Calculated properties

compound & symmetry & system & theory & remark & result & experimental value \\
\hline
BaPdIn$_2$Sn & I4mm, tetragonal & - & DFT (r2SCAN) & - & bulk modulus K 57 GPa & - \\
Ba$_3$Bi$_4$ & Cmcm, orthorhombic & - & r2SCAN+rVV10 & - & bulk modulus K 34 GPa & - \\
La$_3$AgO & Cmcm, orthorhombic & - & Boltzmann equation in r2SCAN & - & ratio of coherence conductivity κ$_c$ to total lattice thermal conductivity κ$_L$ at 300 K (BTE with the r2SCAN functional) 9.10 %; mean fractional phonon linewidth at T = 300 K from r²SCAN Boltzmann transport calculations 4.82 % & - \\
Ca$_2$MoO$_5$ & C2, monoclinic & -1.5% biaxial strain in the (001) plane & DFT (r2SCAN) & - & calculated min. direct gap 3.405 eV & - \\
Y$_2$Ni$_6$B & Fm$\bar{3}$m, cubic & - & DFT (r2SCAN) & - & DOS at the Fermi level 0.29 per eV per atom & - \\
C$_{24}$H$_{16}$Cl$_4$Hg$_2$N$_6$ & P$\bar{1}$, triclinic & - & r2SCAN+rVV10 & - & energy separation between the two highest valence bands 0.02 eV & - \\
BaLa$_2$ZnSe$_5$ & I4/mcm, tetragonal & - & DFT-PBEsol & - & directional harmonic mean hole mass ⟨1/m$_h$*⟩⁻¹ 0.541 m_e; modulus of rigidity (Hill average) 27.71 GPa; Young's modulus E in the Hill approximation 70.99 GPa; C$_{11}$ 85.73 GPa; C$_{12}$ 38.90 GPa & - \\
KMn(SO$_4$)$_2$ & P$\bar{1}$, triclinic & - & r2SCAN+U & - & m$_h$* (9° from b*) 1.1 m_e; m$_h$* (7° from a) 4.9 m_e & - \\
LuC3O6H3 & R3m & - & HSE06+BSE & doubtful & ground-state direct-exciton binding energy 1.968 eV; energy of the lowest optically active exciton 5.186 eV; n$_{BSE}$(589 nm) 1.813 & - \\
Sr3GdB3N6 & R-3m & - & PBEsol ΔSCF, scaled to measurement & - & predicted lowest Ce³⁺ 4f → 5d excitation energy 2.24 eV & - \\
P63/mmc C(0001) on P21/m PbTi3O7(001) & - & - & r2SCAN+rVV10 & this method failed a lab check: work of separation & work of separation 0.31 J/m^2 & - \\
BaMgAuSi$_2$ & I$\bar{4}$m2, tetragonal & - & AM05 & - & calculated E$_g$ 0.0 eV & - \\
Tl4S3 & P21/c & (010) surface, ending in half a plane of Tl over S, from the bulk band edges & hybrid DFT (HSE06) & - & surface IP 4.7 eV & - \\
marcasite-type FeSe$_2$ & Pnnm, orthorhombic & substitutional P on the Se site, in the growth that favours it most & r2SCAN with HSE06 band edges & further charges may be stable & defect formation energy E^f for a mid-gap Fermi level 0.54 eV & - \\
junction between β-In$_{0.5}$Al$_{1.5}$O$_3$ and β-Ga$_2$O$_3$ on a (010) β-Ga$_2$O$_3$ substrate & - & - & a dielectric-dependent hybrid + spin-orbit coupling & - & conduction band offset E$_c$(second layer) − E$_c$(first layer) -0.812 eV; calculated band gap E$_g$ of the first layer 6.08 eV; calculated band gap E$_g$ of the second layer 5.04 eV & - \\
rhombohedral Bi$_2$Te$_3$ & - & +3% uniaxial strain along [11-20] & DFT (LDA) & without LO-TO splitting & highest phonon wavenumber at q = 0 (without LO–TO splitting) 138 cm⁻¹ & unstrained Bi2Te3 (rhombohedral tetradymite-type, R-3m): highest zone-centre phonon = 138.7 cm⁻¹ (single crystal, 15 K, polarized Raman) \\